Computed values

Formula, Symmetry, Case, Method, Result, measured
rhombohedral MoLa6O12, "R-3, No. 148", -, HSE06, heat of formation -3.26 eV/atom, -
trigonal Zn6IrNi2, "P-3m1, No. 164", -, r²SCAN, "plasma frequency 5.20 eV; RMS Fermi velocity 5.40 ×10⁵ m/s; bulk resistivity × electron mean free path 11.2 ×10⁻¹⁶ Ω m²; ħω_p,min 4.33 eV; highest plasma frequency ωp in any direction 5.59 eV; ρ × λ (best axis) 9.86 ×10⁻¹⁶ Ω m²", -
tetragonal CsRbS, "P4/nmm, No. 129", -, SevenNet-0+D3(BJ) (machine-learned potential), lowest Γ-point phonon frequency excluding acoustic modes (imaginary reported as negative) 25.26 cm^-1, -
orthorhombic WTiZr, "Imma, No. 74", -, HISS, electronic DOS in a window of about ±0.2 eV centered on the Fermi energy 1.174 states/eV per atom, -
tetragonal Co6ZrHfSc4, "I4/mmm, No. 139", -, HSEsol, magnetization M 0.22 μB per atom, -
Na5Sn2, R-3m, -, r²SCAN, relative change in cell parameter a (%) for a relative volume change of 1% 0.33; linear strain along c (%) per 1% increase in volume 0.34, -
lithiowodginite (Ta3LiO8), -, "point defect C_O, at (0.12, 0.32, 0.08), Wyckoff 8f", r2SCAN with HSE06 band edges, unpaired electron number in the q = +4 state 0.00; unpaired electron number in the q = +2 state 0.00; unpaired electron number in the q = +1 state 1; unpaired electron number in the q = 0 state 0.00; unpaired electron number in the q = -2 state 0.00, -
hexagonal delafossite CuScO2, -, [1-100] axis strained uniaxially by -2%, HSE12, calculated Eg (direct) 4.188 eV, "unstrained CuScO2 (3-layer polytype, R-3m): optical gap = 3.88 eV (powder, UV-vis absorption spectra)"
tetragonal Bi8Pt3Ca4, "P-4m2, No. 115", -, r2SCAN+rVV10, cell volume per atom 27.1 Å^3/atom, -
NbNiTe2, P21/c, -, r2SCAN+rVV10, "plasma frequency 1.79 eV; RMS Fermi velocity 2.62 ×10⁵ m/s; bulk resistivity × electron mean free path 43.2 ×10⁻¹⁶ Ω m²; ħω_p,min 1.17 eV; highest plasma frequency ωp in any direction 2.56 eV; ρ × λ (best axis) 23.3 ×10⁻¹⁶ Ω m²", -
Si2(CN2)N2, Aea2, "O on N's site, site 8b at 0.03 0.09 0.06", r2SCAN with HSE06 band edges, ZPL of the conduction-band-to-defect transition (initial charge state +1) 3.09 eV; classical energy barrier to non-radiative electron capture by the defect in charge state +1 0.02 eV, -
rhombohedral CrMo3Hf2, "R-3m, No. 166", -, r²SCAN, absolute local spin moment on Hf including SOC 0.16 Bohr magnetons; absolute local spin moment on Cr including SOC 1.90 Bohr magnetons, -